Simulation summary

- BaMg2Ag2 [I4/mmm]: r2SCAN Vzz at the Ba nucleus 0.93 ×10²¹ V/m², EFG asymmetry parameter η at the Ba site 0.00, Ba NQCC (absolute value) 5.30 MHz, highest ν_NQR(Ba) 2.65 MHz, Vzz at the Mg nucleus -0.10 ×10²¹ V/m², EFG asymmetry parameter η at the Mg site 0.00
- ErRhIn [P-62m]: r2SCAN incompressibility 111 GPa
- V2Cr2Al5 [Immm], (001) in-plane biaxial strain of -1%: PET-OMat-S (machine-learned potential) elastic strain energy 2.157 meV atom⁻¹, average in-plane stress (σxx + σyy)/2 (tensile > 0) -2.450 GPa
- tetragonal tungsten(VI) oxide [P4/nmm]: r2SCAN E_f -2.30 eV per atom [expt.: WO3 (P21/c): formation enthalpy = -842.9 kJ/mol]
- Ni3(BO3)2 [Pnnm]: r²SCAN+U shear modulus of elasticity 83 GPa, Young's modulus 213 GPa
- Bi2W2O9 [Pbcn], point defect C_O, Wyckoff position 8d at (0.25, 0.01, 0.41), chemical potential limit that minimizes the defect formation energy: r²SCAN with HSE06 band edges (remark: further charges may be stable) ΔEf(q = +4) with the Fermi energy at the VBM -5.79 eV, ΔEf(q = +1) with the Fermi energy at the VBM 2.43 eV, ΔEf(q = 0) with the Fermi energy at the VBM 5.15 eV, ΔEf(q = -1) with the Fermi energy at the VBM 7.35 eV, ΔEf(q = -2) with the Fermi energy at the VBM 9.36 eV
- Sc3PtCu2 [P-3m1]: r2SCAN density of states at the Fermi energy 0.61 per eV per atom
- Ca2LaNbO6 [C2/m]: r2SCAN lowest q = 0 optical phonon frequency ν_opt (minus sign if imaginary) -56.17 cm⁻¹, average high-frequency dielectric constant 4.324, directionally averaged long-wavelength refractive index 2.079
- gallium nitride–a-Al0.6Er0.4O1.5 interface: r2SCAN (remark: a learned potential made the glass) mass density of the insulator 5.586 g cm⁻³, insulator's high-frequency relative permittivity ε∞ 3.101
- Ag2AlBS4 [I-4]: HSE06 calculated bandgap 3.23 eV
- Bi2OS2 [P4/nmm]: r²SCAN + SOC (remark: The undoped crystal's own electrons and holes change the coefficient by 10 μV/K or more up to 10¹⁸ per cm³ at 600 K and up to 10¹⁹ at 900 K, and the second set's often at heavier doping and lower temperature too. Those values, of which some even have their sign reversed, hang on the gap, and on giving electrons and holes the same relaxation time. r2SCAN usually makes a gap too narrow. HSE06 gives these bands a gap of 0.64 eV) a-axis Seebeck coefficient αa (undoped, T = 300 K) -112 uV/K, a-axis Seebeck coefficient αa (undoped, T = 600 K) -64 uV/K, a-axis Seebeck coefficient αa (undoped, T = 900 K) -55 uV/K
- Sc2CuN [Cmcm]: r2SCAN N NQCC (absolute value) 0.254 MHz, highest ν_NQR(N) 0.223 MHz
- YHfRu2 [P4/mmm]: r2SCAN interband contribution to ε2 at 0.5 eV 22, interband contribution to ε2 at 0.75 eV 15, interband contribution to ε2 at 1 eV 7.9, interband contribution to ε2 at 1.25 eV 13, interband contribution to ε2 at 1.5 eV 20, interband contribution to ε2 at 2 eV 17
- InGaZnO4 [P2/m], Al on Ga's site next to a vacancy of O, an ordered alloy: PBE0 binding energy for (Al_Ga–Vac_O)•• formed from Al_Ga× + Vac_O•• (energy cost of separating the pair) 0.09 eV, binding energy for (Al_Ga–Vac_O)× formed from Al_Ga× + Vac_O× (energy cost of separating the pair) 0.06 eV
- UZrRh6 [P4/mmm]: r2SCAN small-sphere absorption in water over the 400–700 nm range 8.7 μm²/μm³, small-sphere absorption in water over the 700–1350 nm range 3.8 μm²/μm³
- Cs2SrCeO4 [P2/m]: r2SCAN average atomic basin volume of cesium from Bader analysis 30.9 Å3, average atomic basin volume of strontium from Bader analysis 17.3 Å3, average atomic basin volume of cerium from Bader analysis 16.7 Å3, average atomic basin volume of oxygen from Bader analysis 16.5 Å3